First-principles data

DFT-r2SCAN predicts that Al₂CaSiO₆ [Cc] has a cell volume per atom of 10.5 Å3/atom.
DFT-r2SCAN predicts that ZnCa₁₇Sr₉O₂₇ [R3m] has a cell volume per atom of 14.7 Å3/atom.
r2SCAN+SOC predicts that beta-ZrSi [Cmcm] (uniaxial strain ε = +2.4% along [010]) has a cell volume per atom of 17.9 Å3/atom. Experiment gives unstrained ZrSi (Cmcm) a volume of 17.49 Å³/atom (diffraction).
DFT-PBEsol gives Ga₂Rh₂La [P4/nmm] a cell volume per atom of 18.4 Å3/atom.
r2SCAN+D4 predicts that orthorhombic CaCl₂ [Pnnm] has a cell volume per atom of 27.6 Å3/atom. In the lab, CaCl2 (Pnnm) shows a volume of 28.09 Å³/atom (diffraction).
DFT-r2SCAN gives BiGaO3 [Pcca] a cell volume per atom of 14.0 Å3/atom.
SOGGA predicts that InMg₇ [Fm-3m] has a cell volume per atom of 22.4 Å3/atom.
DFT-r2SCAN predicts that HfAg₂O₃ [C2/m] has a cell volume per atom of 15.0 Å3/atom.
DFT-PBEsol gives W3SeO12 [R-3] a cell volume per atom of 12.0 Å3/atom.
DFT-r2SCAN gives GdO₂H₂Cl [P2₁/m] a cell volume per atom of 12.1 Å3/atom. In experiments on it, the volume is 12.16 Å³/atom (293 K, diffraction).
DFT-r2SCAN gives LaCu2 [P6/mmm] a cell volume per atom of 20.6 Å3/atom. In the lab, it shows a volume of 20.81 Å³/atom (diffraction).
DFT-HSE06 gives CdZn4Te5 [I-4] a cell volume per atom of 30.2 Å3/atom.
HSEsol gives ErCsSiS₄ [P2₁2₁2₁] a cell volume per atom of 25.9 Å3/atom. In the lab, ErCsSiS4 (P212121) shows a volume of 26.51 Å³/atom (diffraction).
DFT-PBEsol gives CoTiSi [P4/nmm] (P = 5 GPa) a cell volume per atom of 12.6 Å3/atom.
r2SCAN+rVV10 predicts that COSCl₂ [P2₁/c] has a cell volume per atom of 20.8 Å3/atom. When it is measured, the volume is 22.16 Å³/atom (130 K, diffraction).
DFT-r2SCAN gives EuSrGe₂N₄ [I-4] a cell volume per atom of 14.2 Å3/atom.